First-principles data

[Stillinger-Weber (force field)] zinc-blende HgSe, (110) plane strained biaxially by +1%: volume = 28.4 Å³/atom [measured: unstrained HgSe (F-43m): volume = 27.98 Å³/atom (diffraction)]
[r²SCAN+rVV10] Bi2OS2 (001)/InGa3N4 (010) [wurtzite (11-20)] interface: work of separation = 1.25 J/m², shortest distance across = 2.48 Å, interface dipole = 0.01 eV
[r²SCAN+rVV10] FrSb2 in No. 12: distance to the next valence band = 0.57 eV
[DFT-PBEsol] MnPd7 in Fm-3m (remark: not the ground state): lowest optical phonon at the zone centre (negative if imaginary) = 93.94 cm⁻¹
[DFT-r2SCAN] Bi2CrTi8 in No. 71: field gradient Vzz (Cr) = 4.83 ×10²¹ V/m², field gradient's asymmetry (Cr) = 0.72, quadrupole coupling size (Cr) = 17.5 MHz, highest NQR line (Cr) = 9.48 MHz, field gradient Vzz (Bi) = 10.3 ×10²¹ V/m², field gradient's asymmetry (Bi) = 0.86
[r²SCAN+rVV10] In2SiSeS2 in No. 12: volume = 26.1 Å³/atom
[r²SCAN+rVV10] BiAuCa2 in No. 123: volume = 26.4 Å³/atom
[DFT-r2SCAN] Al2InY in No. 123: plasma frequency = 5.95 eV, rms Fermi velocity = 9.32 ×10⁵ m/s, resistivity times mean free path = 14.0 ×10⁻¹⁶ Ω m², lowest plasma frequency = 5.71 eV, highest plasma frequency = 6.40 eV, resistivity times mean free path along best axis = 11.8 ×10⁻¹⁶ Ω m²
[PBEsol+U] delafossite CuLaO2, (0001) plane strained biaxially by -2.4%: lowest optical phonon at the zone centre (negative if imaginary) = 116.9 cm⁻¹
[DFT-r2SCAN] AlTa(PO4)2(SO4) in Cc (remark: without LO-TO splitting): highest zone-center phonon = 1362 cm-1
[DFT-r2SCAN] Al2Ga4Zn5 in No. 12: formation energy = 0.06 eV/atom
[r²SCAN+rVV10] SrIn2P2 (0001)/cubic ZrO2 (111) interface: work of separation = 0.669 J/m², shortest distance across = 2.16 Å, interface dipole = 0.256 eV
[DFT-PBEsol] MoNa3O4 in No. 121: largest spin moment on one atom = 0.597 μB
[r²SCAN+U+rVV10] MnBaGe2Cl8 in No. 2: electron effective mass = 0.86 m_e
[r²SCAN+rVV10 with HSE06 band edges] I41/amd Sn(100) on Pmc21 ScAlN2(100) [wurtzite (11-20)] (remark: this method failed a lab check: a barrier's change between two metals on one substrate): electron barrier = 2.33 eV, hole barrier = 1.88 eV
[PET-MAD-S 1.6 (machine-learned potential)] Sn2CaSe3 in No. 164: bulk modulus = 52 GPa
[DFT-r2SCAN] amorphous Ni68Ti12Ta11N9 (remark: a learned potential made the glass; this method failed its lab check): total thermal conductivity (600 K) = 9.75 W/(m K)
[DFT-PBEsol] Pd7Pt in No. 65, -1.5% [001] uniaxial strain: volume = 14.5 Å³/atom
[HISS] HfWTi2O8 in P-4m2, N substituting for O (next to 1 Ti and 2 W), 12.5% N: density of states within about 0.4 eV of the Fermi level = 0.140 states/eV per atom
[DFT-r2SCAN] GaAlHgSe2 in No. 12 (remark: doubtful): electron effective mass = 0.32 m_e
[DFT-r2SCAN] Co3Er4B16 in No. 25: bulk modulus = 200 GPa
[DFT-r2SCAN] Pb5Sn3Cu4 in No. 215: volume = 24.1 Å³/atom
[r²SCAN shifted to the HSE06 gap] InRh2Nb2Sb in No. 122: refractive index at 589 nm (across c) = 6.41, refractive index at 589 nm (along c) = 6.24
[HISS] Ni8Pt2Fe(100) surface in No. 12, 18.5 Å thick film (remark: doubtful: it includes the strain energy of another functional's geometry): surface energy = 1.20 J/m2